[r²SCAN] Ag5Hg4P8Cl5 (C2/m): Ag 4d PDOS per atom integrated over occupied states = 9.8, barycentre of the filled part of the Ag 4d band referenced to the valence band edge Ev = -3.17 eV, Hg 5d PDOS per atom integrated over occupied states = 9.9, barycentre of the filled part of the Hg 5d band referenced to the valence band edge Ev = -6.81 eV, P 3p PDOS per atom integrated over occupied states = 3.6, Cl 3p PDOS per atom integrated over occupied states = 5.7
[r²SCAN] dolomite-type MgSn(BO3)2: calculated band-gap energy = 4.66 eV
[r²SCAN+U] CrP3O9 (P21/c): single-crystal elastic constant C46 = 0.9 GPa
[MACE-MPA-0 (machine-learned potential)] Mg4HgTe5 (R3m): Hill-averaged shear modulus GH = 12.21 GPa, Young's modulus (Voigt–Reuss–Hill average) = 32.63 GPa, single-crystal elastic constant C11 = 53.57 GPa, single-crystal elastic constant C12 = 25.79 GPa, single-crystal elastic constant C13 = 21.15 GPa, single-crystal elastic constant C33 = 55.20 GPa
[r²SCAN] CrP (Pnma), neutral P vacancy (V_P), P-rich: formation energy before geometry optimization = 2.91 eV, change in total magnetization = 0.4 μB
[HSE06] Li3ScAs2 (P-3m1), on the lattice of Li3GdAs2: softest optical mode frequency at q = 0 (negative if unstable) = 103.8 cm^-1
[PBEsol] Rb2ZnF4 (I4/mmm), on the lattice of Rb2CdF4 (remark: doubtful: two programs disagree under PBEsol): softest optical mode frequency at q = 0 (negative if unstable) = 32.70 cm^-1
[HSE06] Al5N2P2Sb (R3m): cell volume per atom = 17.3 Å³ per atom
[PBEsol] LaGd2In3 (P4/mmm): density of states within about 0.2 eV of the Fermi energy = 0.766 states/eV per atom, degree of spin polarisation around EF = 2.62 %, Hill-averaged shear modulus GH = 28.82 GPa, Young's modulus (Voigt–Reuss–Hill average) = 73.75 GPa, single-crystal elastic constant C11 = 66.65 GPa, single-crystal elastic constant C12 = 41.95 GPa
[r²SCAN] Zr2TiNiIr2Al3 (Amm2): single-crystal elastic constant C44 = 81.2 GPa, single-crystal elastic constant C55 = 105 GPa, single-crystal elastic constant C66 = 112 GPa
[r²SCAN+rVV10] RbAuTe (P63/mmc): cell volume per atom = 32.8 Å³ per atom; vs experiment: volume 32.81 Å³/atom (diffraction)
[r²SCAN shifted to the HSE06 gap] PbNbF6 (C2/m): static refractive index n(0) = 1.55, clamped-ion dielectric permittivity ε(∞) = 2.39, refractive index at a wavelength of 589 nm = 1.60, birefringence Δn at long wavelengths = 0.019, birefringence Δn at 589 nm = 0.046, energy at which direct absorption first reaches 1 per micrometre = 2.32 eV
[HSE06] AgCu2PS4 (Pmn21), XPS Cu 2p3/2 signal: VBM-referenced binding energy (BE) = 929.62 eV
[r²SCAN] Cr3AlC2 (P63/mmc): formation energy = -0.06 eV per atom
[r²SCAN] BiAlO3 (P21/c): bulk/shear modulus ratio = 1.76, longitudinal elastic wave velocity (vl) = 3.66 km/s, sound velocity vT (shear mode) = 2.08 km/s, average acoustic velocity = 2.32 km/s, Debye temperature (ΘD) = 287 K, minimum lattice thermal conductivity κ_min = 0.75 W/(m·K)
[r²SCAN with HSE06 band edges] RhSn2 on 6H-SiC(0001) (remark: this method failed its lab check): φBn = 1.20 eV, φBp = 1.71 eV